| Compound | Space group | System | Method | Remark | Result | experimental value |
|---|---|---|---|---|---|---|
| CuPd2Te6 | P-31m | - | r2SCAN+rVV10 | - | colour CIELAB (L*) 92; colour CIELAB (a*) -1; colour CIELAB (b*) 3; colour CIELAB (C*) 3 | - |
| Li3MoO4 | #59 | - | r2SCAN+U | - | mean Bader basin volume (Li) 2.9 Å³; mean Bader basin volume (Mo) 10.8 Å³; mean Bader basin volume (O) 15.6 Å³ | - |
| KErO2 | #166 | Co on the Er site, in the growth environment that most promotes this defect | r2SCAN with HSE06 band edges | further charges may be stable | formation energy with Fermi level in mid gap 1.06 eV | - |
| ZrTiPd2 | #123 | - | hybrid DFT (HSE06) | - | density of states within about 0.4 eV of the Fermi level 0.679 states/eV per atom | - |
| ScNiPtGa | P-3m1 | - | DFT (r2SCAN) | - | electrons per atom (filled shells, Ga 4s) 1.3; band centre from the Fermi level (filled shells, Ga 4s) -7.00 eV; electrons per atom (filled shells, Ga 4p) 2.4; band centre from the Fermi level (filled shells, Ga 4p) -3.49 eV | - |
| K3BaCu7S6 | C2/m | - | DFT (r2SCAN) | - | mean on site force constant (K) 37 N/m; mean on site force constant (Ba) 61 N/m; mean on site force constant (Cu) 87 N/m; mean on site force constant (S) 114 N/m | - |
| barium digermanate | #64 | Cl on the O site, site 8e, (x, y, z) = (0.25, 0.25, 0.25), μ limit with the lowest defect E_form | r2SCAN with HSE06 band edges | - | formation energy with Fermi level at valence band top (charge 0) 3.54 eV | - |
| Si0.8Sm0.2O1.9/GaN heterojunction | - | - | r2SCAN with hybrid band edges | a learned potential made the glass; this method failed a lab check: barrier for electrons; 4f levels left out | electron barrier 3.711 eV | - |
| La2Sn | #62 | - | DFT (r2SCAN) | - | permittivity at 633 nm (ε1) -0.53; permittivity at 633 nm (ε2) 20 | - |
| potassium sodium niobate | #6 | biaxially strained by -0.75% in the (001) plane | DFT-PBEsol | - | lowest optical phonon at the zone centre (negative if imaginary) 85.07 cm⁻¹; mean electronic relative permittivity 5.391; long-wavelength refractive index (mean over directions) 2.322 | Na0.5K0.5NbO3 (alloy, Amm2): refractive index = 2.247 (film, at 670 nm, in the basal plane, 298 K, waveguide refractometry); unstrained KNaNb2O6 (alloy, Amm2): electronic permittivity = 4.8 (99% dense, 295 K, oscillator fit to infrared reflectivity and THz spectra) |
| B33 zirconium cobalt | - | - | DFT (r2SCAN) | - | magnetic moment 0.00 μB per atom | - |
| BaCaGa4O8 | Imm2 | O vacancy, site 4d at 0 0.33 0.08, in the growth that favours it most | r2SCAN with HSE06 band edges | further charges may be stable | formation energy with Fermi level at valence band top (charge +2) -4.67 eV; formation energy with Fermi level at valence band top (charge +1) -1.60 eV; formation energy with Fermi level at valence band top (charge 0) 0.51 eV | - |
| calcium nitride bromide | #166 | - | DFT (r2SCAN) | - | isochoric specific heat at 298 K 0.514 J/(g K) | - |
| VCo | #221 | - | DFT (r2SCAN) | - | mean Bader basin volume (V) 10.1 Å³; mean Bader basin volume (Co) 14.0 Å³ | - |
| ZnGa2SnN4 | Pmn21 | - | r2SCAN+rVV10 | - | shear modulus 89 GPa; Young's modulus 228 GPa | - |
| Y4IrGa3 | #25 | - | DFT (r2SCAN) | - | bulk modulus 79 GPa | - |
| (10-10) Ti2CSb surface | #194 | 13.9 Å thick film | DFT (LDA) | - | density of states within about 0.2 eV of the Fermi level 0.820 states/eV per atom | - |
| V2AuC | #166 | - | DFT (r2SCAN) | - | reflectance (450 nm) 51 %; reflectance (550 nm) 60 %; reflectance (633 nm) 63 %; reflectance (650 nm) 61 % | - |
| SbTa/Al2O3 gate stack | - | - | DFT (r2SCAN) | a learned potential made the glass; this method failed a lab check: effective work function on HfO₂ | effective work function 4.70 eV | - |
| Ba2Ca3Rh2 | #12 | - | DFT (r2SCAN) | - | formation energy -0.23 eV per atom | - |
| LaPt4Ge12 | Im-3 | - | DFT (r2SCAN) | - | wavelength (dip in reflectance) 690 nm; reflectance (dip in reflectance) 43 % | - |
| pyrite-type GeN2 | - | p-type transport | HSE06+SOC | - | Seebeck coefficient at 900 K (doping 1e+18 per cm³) 714 μV/K; Seebeck coefficient at 900 K (doping 1e+19 per cm³) 516 μV/K; Seebeck coefficient at 900 K (doping 1e+20 per cm³) 319 μV/K; Seebeck coefficient at 900 K (doping 1e+21 per cm³) 136 μV/K | - |
| W3Mo5N4 | Pmm2 | neutral W vacancy (site 1 of 3), 24-atom cell | r2SCAN-L | - | density of states within about 0.4 eV of the Fermi level 0.562 states/eV per atom | - |
| Cr3Pt | #221 | - | DFT (LDA) | - | volume 12.0 Å³ per atom | Cr3Pt (Pm-3n): volume = 13.08 Å³/atom (diffraction) |